Simulation summary

Within MACE-MPA-0 (machine-learned potential), CsTlTeSe$_4$ (space group Cm, no. 8) is found to have a volume of 35.4 Å³/atom.
Within SevenNet-l3i5 (machine-learned potential), Li$_2$SiO$_3$ (space group Cc, no. 9) is found to have a volume of 10.2 Å³/atom. In experiments on Li2SiO3 (Cmc21), the volume is 9.84 Å³/atom (diffraction).
Within MS-PBEl, Cs2SeN2 (space group R-3m) is found to have a volume of 34.5 Å³/atom.
Within PBEsol, Hf$_2$MoPd (space group P4/mmm, no. 123) is found to have a volume of 17.6 Å³/atom.
Within r2SCAN, SrTiAsO (space group P6$_3$mc, no. 186) is found to have a volume of 21.5 Å³/atom.
A substitutionally disordered alloy of In$_{0.938}$Co$_{0.062}$Sb (space group F-43m, no. 216) was studied in r2SCAN+rVV10, where its volume equals 33.9 Å³/atom.
SnMoS$_3$Te (space group P3m1, no. 156) was studied in BEEF-vdW, where its volume equals 25.4 Å³/atom.
LiPuBi (space group Pnma, no. 62) was studied in r2SCAN, where its volume equals 25.3 Å³/atom.